Simulation summary

DFT-r2SCAN run on CaPdSn2 (space group Cmcm) finished: lattice constant a = 4.446 Å, lattice constant b = 11.19 Å, lattice constant c = 7.484 Å, density = 6.847 g/cm³, mean distance to the nearest neighbour = 2.853 Å, mean distance from Sn to its 12 nearest neighbours = 3.219 Å [experimental value: a = 4.427, b = 11.138, c = 7.456 Å (X-ray diffraction, on the paper's own axes)]
r²SCAN+D3 run on USi2 (uranium disilicide) (space group I4_1/amd) finished: lattice constant a = 3.921 Å, lattice constant c = 14.327 Å [experimental value: a = 3.98 Å (X-ray diffraction)]
B3LYP run on BiCu3S3 (space group P212121) finished: lattice constant a = 6.954 Å, lattice constant b = 8.486 Å, lattice constant c = 10.417 Å [experimental value: a = 6.716, b = 7.723, c = 10.395 Å (diffraction, on the paper's own axes)]
DFT-r2SCAN run on Mn2N (dimanganese nitride) (space group P6_3/mmc) finished: lattice constant a = 2.606 Å, lattice constant c = 8.761 Å, density = 7.984 g/cm³, mean distance to the nearest neighbour = 1.946 Å, shortest distance from N to its first shell of neighbours = 1.946 Å, longest distance from N to its first shell of neighbours = 1.946 Å [experimental value: a = 2.83 Å (ζ, hP3); Mn2N (phase not stated): density = 6.51 g/cm³ (X-ray)]
DFT-r2SCAN run on CoNi7Si2Ge2 (space group Pm), substitutional iron on the nickel site (next to 1 Co, 1 Ge, 7 Ni and 4 Si), 1/14 substitution finished: lattice constant a = 5.024 Å, lattice constant b = 3.698 Å, lattice constant c = 7.133 Å, mean distance from the doped site to its 13 nearest neighbours = 2.529 Å, change in volume per atom = -0.335 %
HSE06+D3 run on CdCl2-type CoCl2 (space group R-3m) (remark: D3 may have made this false) finished: lattice constant a = 3.538 Å, lattice constant c = 17.036 Å [experimental value: a = 3.544 Å (CdCl2 type)]
DFT-r2SCAN run on Ti4AlSnC2 (space group P-6m2) finished: lattice constant a = 3.111 Å, lattice constant c = 13.71 Å, density = 5.217 g/cm³, mean distance to the nearest neighbour = 2.319 Å, shortest distance between two atoms = 2.117 Å
DFT-r2SCAN run on Ca3Pd (space group Pnma) finished: lattice constant a = 7.711 Å, lattice constant b = 9.797 Å, lattice constant c = 6.670 Å, density = 2.988 g/cm³, mean distance to the nearest neighbour = 2.934 Å, shortest distance between two atoms = 2.884 Å [experimental value: a = 7.699, b = 9.937, c = 6.691 Å (cell quoted from ICSD 619504, on the paper's own axes)]